DFT results

r²SCAN run on K2RbSc3Te6 (Cm, #8) (remark: without LO-TO splitting) finished: ω_max(Γ) = 242 cm⁻¹
GFN1-xTB (tight binding) run on SiC (Imm2), at 16 GPa (remark: without LO-TO splitting) finished: ω_max(Γ) = 931 cm⁻¹; vs measured: SiC (3C (zinc blende), F-43m) at ambient pressure: highest zone-centre phonon = 797.5 cm⁻¹ (292 K, FTIR reflectance)
PBEsol run on Mo3IrRuAl3 (P3m1, #156) (remark: without LO-TO splitting) finished: ω_max(Γ) = 401 cm⁻¹
PBEsol+D3(BJ) run on K2GaH5 (P4/mmm), on the lattice of K2AlH5 (remark: without LO-TO splitting) finished: ω_max(Γ) = 1571 cm⁻¹
PBEsol run on SnGe2Te3 (Cm, #8) (remark: without LO-TO splitting) finished: ω_max(Γ) = 140 cm⁻¹
r2SCAN+rVV10 run on Sc2SeTe2 (R-3m, #166), +0.75% shear strain between [1-100] and [11-20] (remark: without LO-TO splitting) finished: ω_max(Γ) = 271 cm⁻¹
PET-OMAD-S (machine-learned potential) run on CaLu2O4 (Cmcm, #63) (remark: without LO-TO splitting) finished: ω_max(Γ) = 514 cm⁻¹
PBEsol run on WN2 (Fd-3m), +1.2% biaxial strain in the (001) plane (remark: without LO-TO splitting) finished: ω_max(Γ) = 1220 cm⁻¹
MACE-MPA-0 (machine-learned potential) run on Mg2BeTe3 (Cc) (remark: without LO-TO splitting) finished: ω_max(Γ) = 455 cm⁻¹
r2SCAN+U run on Ba2Mn(OH)6 (P2_1/c, #14) (remark: without LO-TO splitting) finished: ω_max(Γ) = 3716 cm⁻¹
SevenNet-l3i5 (machine-learned potential) run on Tl2TiFCl4 (P4/mmm, #123) (remark: without LO-TO splitting) finished: ω_max(Γ) = 408 cm⁻¹
r²SCAN run on Fr5CuO2Te (P4/mmm, #123), -3% biaxial strain in the (110) plane (remark: without LO-TO splitting) finished: ω_max(Γ) = 627 cm⁻¹
r²SCAN run on BaPdSi3 (I4mm, #107) (remark: without LO-TO splitting) finished: ω_max(Γ) = 336 cm⁻¹
HSE06 run on LaThN2I (P2_1/m, #11), at 2 GPa (remark: without LO-TO splitting) finished: ω_max(Γ) = 623 cm⁻¹
r²SCAN run on WCo (Pmma), +1.5% biaxial strain in the (001) plane (remark: without LO-TO splitting) finished: ω_max(Γ) = 266 cm⁻¹
HSE06 run on PtTe5 (P2/m, #10), +2.25% shear strain between [010] and [100] (remark: without LO-TO splitting) finished: ω_max(Γ) = 174 cm⁻¹
MACE-MPA-0 (machine-learned potential) run on ScHf3Nb2 (P-62m, #189) (remark: without LO-TO splitting) finished: ω_max(Γ) = 168 cm⁻¹
PET-OMAD-S (machine-learned potential) run on TiNb5Al2C4 (P3m1, #156) (remark: without LO-TO splitting) finished: ω_max(Γ) = 622 cm⁻¹
r²SCAN run on MgRuO4 (Pnc2, #30) (remark: without LO-TO splitting) finished: ω_max(Γ) = 728 cm⁻¹
r2SCAN+U run on Cs2UCl6 (P-3m1) (remark: without LO-TO splitting) finished: ω_max(Γ) = 301 cm⁻¹; vs measured: highest zone-centre phonon = 311 cm⁻¹ (single crystal, Raman)
r²SCAN run on LiZnPS4 (lithium zinc thiophosphate) (I-4, #82) (remark: without LO-TO splitting) finished: ω_max(Γ) = 548 cm⁻¹
N12 run on ScHfP2 (R-3m, #166) (remark: without LO-TO splitting) finished: ω_max(Γ) = 373 cm⁻¹
r²SCAN run on ordered In0.2Ga0.8Sb (R3m, #160), at 6 GPa (remark: without LO-TO splitting) finished: ω_max(Γ) = 247 cm⁻¹
PBEsol run on La2CoNiO6 (R-3, #148), +3.6% shear strain between [11-20] and [1-100] (remark: doubtful; without LO-TO splitting) finished: ω_max(Γ) = 575 cm⁻¹